DFT results

Task: estimate the GAM result for C16H10ZnN4O2 (space group P-1) (+1.2% uniaxial strain along [100]).
Answer: computed minimum direct band gap 2.618 eV

Q: What does r2SCAN with HSE06 band edges give for a HfB2/ZnO(000-1) stack (remark: this method failed its lab check)?
A: The φBn is 1.35 eV and the φBp is 1.15 eV.

Q: What does DFT (r2SCAN) give for titanium zinc nitride (Ti4ZnN2) (space group P6_3/mmc)?
A: The ΔEf is -1.25 eV per atom.

Q: What does r2SCAN+U give for Co3Ti(PO4)4 (space group Pm)?
A: The stiffness matrix element C11 is 131 GPa, the stiffness matrix element C12 is 9.5 GPa, the stiffness matrix element C13 is 51.3 GPa, the stiffness matrix element C22 is 154 GPa, the stiffness matrix element C23 is 8.8 GPa and the stiffness matrix element C33 is 154 GPa.

Task: estimate the hybrid DFT (HSE06) result for CaC2 (space group I4/mmm).
Answer: cell volume per atom 16.0 Å³/atom
In experiments on CaC2 (P-1), the volume is 16.32 Å³/atom (diffraction).

Task: estimate the DFT (r2SCAN) result for calcium gallium antimonide (Ca6Ga2Sb) (space group Immm).
Answer: ΔEf -0.55 eV per atom

Q: What does r2SCAN+rVV10 give for CuSe2O5 (space group C2/c)?
A: The effective mass of electrons is 7.00 mₑ.

Task: estimate the hybrid DFT (HSE06) result for KRaUO4 (space group I4mm).
Answer: computed bandgap energy 3.69 eV

Q: What does PBEsol + spin-orbit coupling give for platinum silicide (Pt4Si) (space group P4/nmm)?
A: The phonon energy at 50% accumulation of the 77 K electrical resistivity is 11 meV.

Task: estimate the DFT (r2SCAN) result for TiCoPtGa intermetallic (space group F-43m).
Answer: PDOS(EF) of titanium 3d orbitals per eV per atom of Ti 0.39, PDOS(EF) of cobalt 3d orbitals per eV per atom of Co 0.089, PDOS(EF) of platinum 5d orbitals per eV per atom of Pt 0.090, PDOS(EF) of gallium 4s orbitals per eV per atom of Ga 0.004 and PDOS(EF) of gallium 4p orbitals per eV per atom of Ga 0.078

Q: What does DFT (r2SCAN) give for La3Mg7Ir4 intermetallic (space group C2/m)?
A: The plasma frequency is 2.90 eV, the vF,rms is 4.16 ×10⁵ m/s, the resistivity–mean free path product (ρλ) is 26.1 ×10⁻¹⁶ Ω m², the lowest plasma frequency ωp is 2.46 eV, the ħω_p (max) is 3.24 eV and the ρλ product along the best axis is 20.7 ×10⁻¹⁶ Ω m².

Task: estimate the r2SCAN+rVV10 result for C14H6CrO6S (space group P-1).
Answer: Cr 3d orbital occupancy per atom 5.4, VBM-referenced center of mass of the occupied Cr 3d partial DOS -1.89 eV, H 1s orbital occupancy per atom 0.7, VBM-referenced center of mass of the occupied H 1s partial DOS -6.58 eV, C 2p orbital occupancy per atom 2.5 and VBM-referenced center of mass of the occupied C 2p partial DOS -5.75 eV